Computed values

sphalerite (zinc monosulfide) ((111) plane strained biaxially by -3%) was studied in PET-MAD-S 1.6 (machine-learned potential), where its mean phonon thermal conductivity κ$_{ph}$ at a temperature of 300 K equals 46.78 W/m·K, its in-plane (⊥ c) lattice thermal conductivity at room temperature equals 43.00 W/m·K, its lattice thermal conductivity in the c direction at room temperature equals 54.35 W/m·K and its mean κ$_{lat}$ of the monoisotopic crystal at room temperature equals 56.01 W/m·K. In experiments on unstrained ZnS (F-43m), the thermal conductivity is 27 W/(m K) (300 K). In experiments on unstrained ZnS (cubic, F-43m), the thermal conductivity is 0.27 W/(cm K) (300 K).

Within PBEsol, SrMg2N2 (space group P-3m1) is found to have a mean phonon thermal conductivity κ$_{ph}$ at a temperature of 300 K of 10.30 W/m·K, an in-plane (⊥ c) lattice thermal conductivity at room temperature of 11.64 W/m·K, a lattice thermal conductivity in the c direction at room temperature of 7.634 W/m·K and a mean κ$_{lat}$ of the monoisotopic crystal at room temperature of 10.46 W/m·K.

Within PET-MAD-S 1.6 (machine-learned potential), MgZnO$_2$ (space group R3m, no. 160) ((0001) plane strained biaxially by -1%) is found to have a mean phonon thermal conductivity κ$_{ph}$ at a temperature of 300 K of 45.21 W/m·K, an in-plane (⊥ c) lattice thermal conductivity at room temperature of 51.03 W/m·K, a lattice thermal conductivity in the c direction at room temperature of 33.58 W/m·K and a mean κ$_{lat}$ of the monoisotopic crystal at room temperature of 49.48 W/m·K.

NaLuO2 (space group I41/amd) was studied in PET-OMat-S (machine-learned potential), where its mean phonon thermal conductivity κ$_{ph}$ at a temperature of 300 K equals 8.231 W/m·K, its in-plane (⊥ c) lattice thermal conductivity at room temperature equals 8.889 W/m·K, its lattice thermal conductivity in the c direction at room temperature equals 6.914 W/m·K and its mean κ$_{lat}$ of the monoisotopic crystal at room temperature equals 8.233 W/m·K.

Within PET-OMat-S+D3(BJ) (machine-learned potential), SnSi$_5$C$_6$ (space group P3m1, no. 156) ((0001) plane strained biaxially by -2.4%) is found to have a mean phonon thermal conductivity κ$_{ph}$ at a temperature of 300 K of 174.7 W/m·K, an in-plane (⊥ c) lattice thermal conductivity at room temperature of 223.0 W/m·K, a lattice thermal conductivity in the c direction at room temperature of 78.19 W/m·K and a mean κ$_{lat}$ of the monoisotopic crystal at room temperature of 215.5 W/m·K.

cubic dicalcium silicide was studied in r2SCAN, where its mean phonon thermal conductivity κ$_{ph}$ at a temperature of 300 K equals 9.026 W/m·K and its mean κ$_{lat}$ of the monoisotopic crystal at room temperature equals 9.253 W/m·K.

Within PET-OMAD-S (machine-learned potential), half-Heusler titanium cobalt antimonide is found to have a mean phonon thermal conductivity κ$_{ph}$ at a temperature of 300 K of 18.43 W/m·K and a mean κ$_{lat}$ of the monoisotopic crystal at room temperature of 18.77 W/m·K. In experiments on it, the thermal conductivity is 24 W/(m K) (half-Heusler, 298 K).

MgZnSe$_2$ (space group R3m, no. 160) (under 1.5 GPa) was studied in PET-OMat-S (machine-learned potential), where its mean phonon thermal conductivity κ$_{ph}$ at a temperature of 300 K equals 11.90 W/m·K, its in-plane (⊥ c) lattice thermal conductivity at room temperature equals 12.31 W/m·K, its lattice thermal conductivity in the c direction at room temperature equals 11.06 W/m·K and its mean κ$_{lat}$ of the monoisotopic crystal at room temperature equals 12.50 W/m·K.